optB86b-vdW gives monoclinic AgF3OTi (space group Pc) a calculated energy band gap of 1.96 eV.
r2SCAN+D4 gives monoclinic Bi2Br4Hg (space group C2/m) a volume per atom of 33.3 Å³/atom.
hybrid DFT (HSE06) gives cubic CdLu2Te4 (space group Fd-3m) a calculated lowest direct bandgap of 0.68 eV.
DFT (PBEsol) predicts that defect chalcopyrite CdIn2Se4 (space group I-4) has an electron band mass of 0.10 m_e. Experimentally, CdIn2Se4 (phase not stated) has an electron mass of 0.15 m_e.
derived from perturbation theory for the dielectric response (r2SCAN) gives AcTeBr (space group Pmmn) a principal refractive index difference nz − ny (nx ≤ ny ≤ nz) of 0.191.
PET-OMAD-S (machine-learned potential) predicts that tetragonal LuRu2Si2 (space group I4/mmm) has a heat of formation of -0.85 eV per atom.
r2SCAN+rVV10 predicts that rhombohedral As2Li3PY2 (space group R-3m) has a density of 4.24 g/cm³, a formation energy ΔEcp relative to the most competing phases of 9 meV per atom, a crystal binding energy relative to isolated atoms of 4.24 eV per atom and a total density of states (TDOS) at EF of 0.04 per eV per atom.
r2SCAN+U predicts that monoclinic CrO (space group P2/c) has a heat of formation of -1.85 eV per atom.
r2SCAN+rVV10 gives trigonal Cl2CsGeLa2 (space group P-3m1) a net magnetization of 0.00 Bohr magnetons per atom.
DFT (r2SCAN) gives hexagonal UZr2 (space group P-6m2) a largest site-resolved magnetic moment of 2.16 μ_B, a saturation magnetic polarisation Js of 0.39 T, an absolute spin polarisation at the Fermi level of 55 % and an E(lowest non-FM order) − E(FM) of 10 meV per magnetic atom.
r2SCAN+rVV10 gives orthorhombic CuSe2TeThTl (space group Cmcm) a static εr of 17.8.
DFT (r2SCAN) predicts that B2 CuPd (at a pressure of 20 GPa) has a Fermi velocity averaged over the Fermi surface of 4.373 10⁵ m/s, an isotropically averaged Drude plasma energy of 6.453 eV and a ρ × λ (directional average) of 8.592 10⁻¹⁶ Ω m².
r2SCAN+U+rVV10 gives orthorhombic Ni2O4Si (space group Cmmm) a largest site-resolved magnetic moment of 1.66 μ_B, a saturation magnetic polarisation Js of 0.00 T and an E(lowest non-FM order) − E(FM) of -92 meV per magnetic atom. When Ni2O4Si (Pnma) is measured, the ordered moment is 2.03 μB (for Ni, 2 K, neutron powder diffraction).
DFT (r2SCAN) predicts that hexagonal NZr (space group P6_3/mmc) has a lowest zone-centre optic mode frequency (negative when imaginary) of 129.5 cm⁻¹.
PBEsol+DMFT at 600 K, paramagnetic gives pyrochlore Lu2O7V2 (double counting: following, kelvin: 600) a gap in the paramagnetic DMFT spectral function of 0.7 eV, a DMFT long-time local moment along one axis in the paramagnetic state, maximum over sites of 1.0 μ_B and a maximum instantaneous local moment along a single axis (DMFT) of 1.52 μ_B.
PBEsol, harmonic gives tetragonal Li2OsSi (space group P4/nmm) a lowest Γ-point optical phonon frequency (PBEsol, negative if imaginary) of 86 cm⁻¹, a PBEsol wavenumber of the highest mode at q = 0 with no LO-TO correction of 478 cm⁻¹, a lowest phonon frequency at cell-doubling q-points (PBEsol, negative if imaginary) of 52 cm⁻¹, a largest imaginary phonon frequency from PBEsol (shown as negative, 0 if none) of 0 cm⁻¹, an upper edge of the PBEsol phonon spectrum of 486 cm⁻¹ and a centroid of the PBEsol phonon density of states of 297 cm⁻¹.